Computed values

Measurements on unstrained MgSiO3 (enstatite, Pbca) find a band gap of 8.8 eV (300 K, normal-incidence specular reflectance). With BLYP, we obtain for MgSiO₃ ilmenite (-1.5% uniaxial strain along [1-100]) a calculated band gap of 6.54 eV.

With DFT (r2SCAN), we obtain for Ir₃Ge₂P₂ (P2₁/c) a calculated band gap of 0.00 eV.

In the lab, ScCuO2 (phase not stated) shows an optical gap of 3.3 eV. With hybrid DFT (HSE06), we obtain for 2H-ScCuO2 (P63/mmc) a calculated band gap of 3.69 eV.

Calculations on La₃AuIn₂Se₈ (I4̄2d) with hybrid DFT (HSE06) yield a calculated band gap of 2.38 eV.

Calculations on GaCCl₆F (P1̄) with hybrid DFT (HSE06) yield a calculated band gap of 5.94 eV.

With r2SCAN+rVV10, we obtain for LiHfS₂ (R3m) a calculated band gap of 0.00 eV.

In the lab, ZnAl2S4 (Fd-3m) shows a band gap of 3.42 eV (spinel). With evGW0, we obtain for ZnAl2S4 (Fd-3m) a calculated band gap of 4.16 eV.

Calculations on CaAg₂MgCl₆ (R3) with hybrid DFT (HSE06) yield a calculated band gap of 4.44 eV.

Calculations on ordered Hg₀.₇₅Zn₀.₂₅S (I4̄2m) with hybrid DFT (HSE06) yield a calculated band gap of 0.98 eV.

Calculations on ordered In₁.₅Ga₀.₅S₃ (R3) with hybrid DFT (HSE06) yield a calculated band gap of 1.39 eV.

With mBEEF, we obtain for Cs₂KZrOBr₅ (I4mm) a calculated band gap of 3.39 eV.

With DFT (r2SCAN), we obtain for Zn2GeSiP4 (I-4) a calculated band gap of 1.39 eV.

With r2SCAN+rVV10, we obtain for CmH2Cl (P-3m1) a calculated band gap of 1.91 eV.

Calculations on Ni3P2 (P-4m2) (+3% uniaxial strain along [100]) with DFT (LDA) yield a calculated band gap of 0.00 eV.

With DFT (r2SCAN), we obtain for MoMnIr₂ (P4/mmm) a calculated band gap of 0.00 eV.

With hybrid DFT (HSE06), we obtain for AgPtSbO6 (P-31c) a calculated band gap of 0.61 eV.

With evGW0@PBEsol, we obtain for PbMg₂CdTeSSe₂ (P1) a calculated band gap of 2.62 eV.

Calculations on LiH₃F₄ (R3̄c) with hybrid DFT (HSE06) yield a calculated band gap of 10.34 eV.

With r2SCAN+rVV10, we obtain for La₅IrSe₄ (I4/mmm) a calculated band gap of 0.00 eV.

With HISS, we obtain for Zn₃Al (C2/m) (+1% biaxial strain in the (010) plane) a calculated band gap of 0.00 eV.

Calculations on Ag₂GaTeSe₄ (P1) with r2SCAN+rVV10 yield a calculated band gap of 0.00 eV.

Experimentally, BeO (P63mc) has a band gap of 10.6 eV. With HSE06 with spin-orbit coupling, we obtain for wurtzite BeO (P63mc) (on the r2SCAN structure) a calculated band gap of 9.57 eV.

Experimentally, MoSSe (P3m1) has a band gap of 1.96 eV (film, 1 layer, 13 K, scanning tunnelling spectroscopy). With GW (G₀W₀@HSE06), we obtain for 3R-MoSSe (R3m) (remark: doubtful: the step to a band edge, which was taken from another method's bands, may not hold here) a calculated band gap of 1.39 eV.

With DFT (r2SCAN), we obtain for BaCuAl₂ (R3̄m) a calculated band gap of 0.00 eV.